Al4GeSb2Te (I-42m) | HSE06 hybrid DFT | calculated direct gap E<sub>g</sub>^dir: 1.58 eV | calculated band-gap energy (incl. SOC): 1.38 eV
KYbSiS<sub>4</sub> (P2<sub>1</sub>, No. 4) | HSE06 hybrid DFT | calculated E<sub>g</sub>: 2.12 eV; vs lab value: KYbSiS4 (monoclinic): band gap = 2.34 eV (single crystal)
RbSc5Te8 (C2/m) | HSE06 + spin-orbit coupling | electrical conductivity per relaxation time σ/τ of the undoped material in its most conductive direction at 600 K: 0.0094 ×10¹⁸ per Ω m s | electrical conductivity per relaxation time σ/τ of the undoped material in its most conductive direction at 900 K: 0.17 ×10¹⁸ per Ω m s | intrinsic conductivity per relaxation time σ/τ at 600 K along the second most conductive axis: 0.0054 ×10¹⁸ per Ω m s | intrinsic conductivity per relaxation time σ/τ at 900 K along the second most conductive axis: 0.10 ×10¹⁸ per Ω m s | undoped σ/τ along the least conducting axis at 600 K: 0.0022 ×10¹⁸ per Ω m s | undoped σ/τ along the least conducting axis at 900 K: 0.040 ×10¹⁸ per Ω m s
NaSi<sub>3</sub>As<sub>3</sub> (P6<sub>3</sub>/m, No. 176) | r2SCAN+rVV10 | net magnetization: 0.00 Bohr magnetons per atom
LaZnInTe3 (Cmcm) | HSE06 hybrid DFT | calculated direct gap E<sub>g</sub>^dir: 1.53 eV | calculated band-gap energy (incl. SOC): 1.37 eV | calculated smallest direct gap including spin–orbit coupling (SOC): 1.46 eV
LaRh<sub>5</sub>SnP<sub>2</sub> (P4/mmm, No. 123) | r2SCAN meta-GGA | Sn 5s orbital occupancy per atom: 1.3 | mean energy of the filled tin 5s states measured from the Fermi level: -8.43 eV | Sn 5p orbital occupancy per atom: 2.6 | mean energy of the filled tin 5p states measured from the Fermi level: -3.66 eV | P 3p orbital occupancy per atom: 3.4 | mean energy of the filled phosphorus 3p states measured from the Fermi level: -4.98 eV
MnFeCo<sub>3</sub>Ni<sub>3</sub> (C2/m, No. 12) | DFT (PBEsol) | K<sub>0</sub>: 200 GPa
RbPu<sub>2</sub>F<sub>7</sub> (Cmmm, No. 65) | r2SCAN meta-GGA | electron effective mass m<sub>n</sub>* (density of states): 15 m_0 | effective density of states at the conduction band edge at 300 K: 1.5e+21 per cm³ | energy offset of the next same-spin conduction band: 0.00 eV | energy distance to the bottom of the conduction band of opposite spin: 1.08 eV | hole effective mass: 41 m_0 | hole DOS effective mass: 24 m_0
strontium thioaluminate (SrAl<sub>2</sub>S<sub>4</sub>) (Fddd, No. 70), F<sub>S</sub>, Wyckoff site 32h, x = 0.01, y = 0.35, z = 0.5 | r2SCAN with HSE06 band edges | (+/-) thermodynamic transition level above the valence band edge: 3.44 eV | (+/-) thermodynamic transition level below the conduction band edge: 1.37 eV
MgHgZn<sub>2</sub>Te<sub>4</sub> (P3m1, No. 156), -3% (0001) biaxial strain | PET-OMat-S (machine-learned potential) | mean atomic volume: 31.3 Å³ per atom
amorphous Sn71Mg29 oxide | r2SCAN+rVV10 (remark: a learned potential made the glass; this method failed its lab check; its conductivities tend to be low) | harmonic (Allen-Feldman) thermal conductivity at 100 K: 0.431 W m-1 K-1 | harmonic (Allen-Feldman) thermal conductivity at 150 K: 0.595 W m-1 K-1 | harmonic (Allen-Feldman) thermal conductivity at 200 K: 0.712 W m-1 K-1 | harmonic (Allen-Feldman) thermal conductivity at 250 K: 0.793 W m-1 K-1 | harmonic (Allen-Feldman) thermal conductivity at 400 K: 0.919 W m-1 K-1 | harmonic (Allen-Feldman) thermal conductivity at 500 K: 0.957 W m-1 K-1
CaBi<sub>2</sub>O<sub>5</sub> (P2<sub>1</sub>/c, No. 14) | r2SCAN shifted to the HSE06 gap | RI (long-wavelength limit): 2.09 | ε<sub>inf</sub>: 4.36 | refractive index at 589 nm: 2.48 | long-wavelength birefringence: 0.244 | optical anisotropy Δn (589 nm): 0.875 | direct absorption onset at α = 1 μm⁻¹: 2.16 eV
GdTi<sub>0.5</sub>Cr<sub>0.5</sub>O<sub>3</sub> (Pnma, No. 62), random solid solution | r2SCAN+U | average magnitude of the local Gd spin moment (atomic spheres): 6.84 μB | average magnitude of the local Cr spin moment (atomic spheres): 2.43 μB | average magnitude of the local Ti spin moment (atomic spheres): 0.65 μB
MnSnO(PO<sub>4</sub>) (P-1, No. 2) | r2SCAN+U | average QTAIM atomic volume of Mn: 9.8 Å3 | average QTAIM atomic volume of Sn: 15.0 Å3 | average QTAIM atomic volume of P: 2.8 Å3 | average QTAIM atomic volume of O: 13.2 Å3
ordered GeTe<sub>0.5</sub>S<sub>1.5</sub> (C2, No. 5), +0.5% axial strain in the [010] direction | DFT (PBEsol) | electron band mass: 0.55 m_0
C<sub>7</sub>H<sub>11</sub>Cl<sub>3</sub>O (P-1, No. 2) | r2SCAN+rVV10 | E(VB) − E(VB−1): 0.07 eV
Pr<sub>4</sub>NdN<sub>5</sub> (I4, No. 79) | HSE06 hybrid DFT (remark: 4f levels left out) | calculated direct gap E<sub>g</sub>^dir: 0.65 eV
Sc<sub>3</sub>AgO (I4/mcm, No. 140) | r2SCAN meta-GGA | ratio of absorption cross-section to particle volume for a small sphere suspended in water at wavelengths of 400 to 700 nm: 18 μm²/μm³ | ratio of absorption cross-section to particle volume for a small sphere suspended in water at wavelengths of 700 to 1350 nm: 5.9 μm²/μm³
Mg<sub>3</sub>Au<sub>12</sub>In (P4/mmm, No. 123) | r2SCAN meta-GGA | lattice parameter a: 4.099 Å | c lattice constant: 16.73 Å
Nd<sub>2</sub>CuZn<sub>4</sub>Ga<sub>3</sub> (P-4m2, No. 115) | BEEF-vdW | average DOS within approximately ±0.4 eV of the Fermi level: 1.301 states/eV per atom | spin polarization near E<sub>F</sub>: 65.85 % | largest on-site spin moment: 3.268 μB
calcium ruthenium trioxide (CaRuO<sub>3</sub>) (Pnma, No. 62) | r2SCAN meta-GGA | zero-point lattice expansion ΔV/V: 0.81 % of volume | average atomic volume at 300 K: 11.47 Å³ per atom | theoretical density at a temperature of 300 K: 5.48 g/cm³ | static-lattice bulk modulus: 193 GPa | 0 K bulk modulus: 187 GPa | 300 K bulk modulus: 185 GPa; vs lab value: volume = 11.29 Å³/atom (diffraction)
RbK2Hg2Br7 (I4/mmm) | r2SCAN+rVV10 | mean Bader charge on rubidium atoms: 0.88 e | mean Bader charge on potassium atoms: 0.88 e | mean Bader charge on mercury atoms: 0.75 e | mean Bader charge on bromine atoms: -0.59 e
CdZn4Te5 (Imm2) | DFT (PBEsol) | direction-averaged hole mass m<sub>h</sub> (harmonic mean): 0.201 m_0 | arithmetic mean of the Voigt and Reuss shear moduli: 21.59 GPa | Young's modulus (Voigt–Reuss–Hill average): 56.33 GPa | ν<sub>VRH</sub>: 0.305 | aggregate compressional wave velocity V<sub>P</sub>: 3.647 km s⁻¹
ZnGa<sub>2</sub>SnN<sub>4</sub> (I-42m, No. 121), temperature: 300, mass of: Sn, mass: 72.6 | Boltzmann equation in PET-MAD, on a structure that the potential relaxed and DFT didn't, with Sn's mass set to 72.6 | relative coherence contribution to the lattice thermal conductivity at 300 K (BTE, machine-learned potential, mass of one element modified): 0.28 % | four-phonon scattering fraction for heat-carrying phonons at 300 K (BTE, MLIP, one element's mass changed): 4.4 % | mean free path Λ<sub>50</sub> at which the normalized cumulative κ<sub>lat</sub> reaches 0.5 (BTE with an ML potential, one element's mass modified, T = 300 K): 252.1 nm | a-axis lattice thermal conductivity at 300 K (BTE, machine-learned potential, atomic mass of one element modified): 80.98 W m-1 K-1 | BTE-calculated LTC along the b axis at 300 K using a machine-learned force field with one element assigned a different mass: 80.98 W m-1 K-1 | c-axis lattice thermal conductivity κ<sub>l</sub> at T = 300 K from Boltzmann transport with a machine-learning force field (MLFF) and a modified mass for one atomic species: 80.19 W m-1 K-1
tritin tetroxide (Sn<sub>3</sub>O<sub>4</sub>) (P2<sub>1</sub>/c, No. 14), -1.5% axial strain in the [001] direction | DFT-LDA | calculated E<sub>g</sub>: 1.83 eV; vs lab value: Sn3O4 (P21/c): band gap = 2.46 eV (powder, nanostructure, UV-vis diffuse reflectance)
DyPSe3S (P-1), interstitial H | r2SCAN+rVV10 with HSE06 band edges (remark: further charges may be stable) | ZPL energy for hole capture by the -1 charge state: 1.48 eV | lattice relaxation energy for hole capture by the -1 charge state: 0.64 eV | emission maximum assuming radiative hole capture by a center of charge -1: 0.84 eV | luminescence band width at 300 K for capture of a hole by the defect with charge -1: 0.44 eV
Ta2Rh2InSb (I-42d) | HSE06 + spin-orbit coupling | intrinsic σ/τ along the a axis at 600 K: 5.3e-05 ×10¹⁸ per Ω m s | intrinsic σ/τ along the a axis at 900 K: 0.0054 ×10¹⁸ per Ω m s | ratio of c-axis electrical conductivity to relaxation time at 600 K without doping: 2.5e-05 ×10¹⁸ per Ω m s | ratio of c-axis electrical conductivity to relaxation time at 900 K without doping: 0.0028 ×10¹⁸ per Ω m s
ordered ZnS<sub>0.8</sub>Te<sub>0.2</sub> (100) (I-4, No. 82), d<sub>slab</sub> = 4.3 Å | r2SCAN+D3(BJ) | surface ionization energy: 5.98 eV
NiMoO(PO4)2 (Pnma) | r2SCAN+U | O 2p orbital occupancy per atom: 4.9 | O 2p-band center vs. VBM (occupied states): -3.69 eV
WMoSSe<sub>3</sub> (Pmc2<sub>1</sub>, No. 26), 2D form, layer count 3 | r2SCAN meta-GGA (remark: doubtful) | surface EA: 4.54 eV
ordered ZnTe<sub>0.25</sub>Se<sub>0.75</sub> (P-43m, No. 215), Zn diffusing interstitially, ion charge: 2, path: the easiest | r2SCAN+rVV10 on a learned potential's paths | diffusion energy barrier: 0.32 eV
CaLaZr<sub>2</sub>O<sub>6</sub> (R32, No. 155) | SevenNet-l3i5 (machine-learned potential) | min. optical phonon freq. at Γ (imag. as negative): -98.40 cm^-1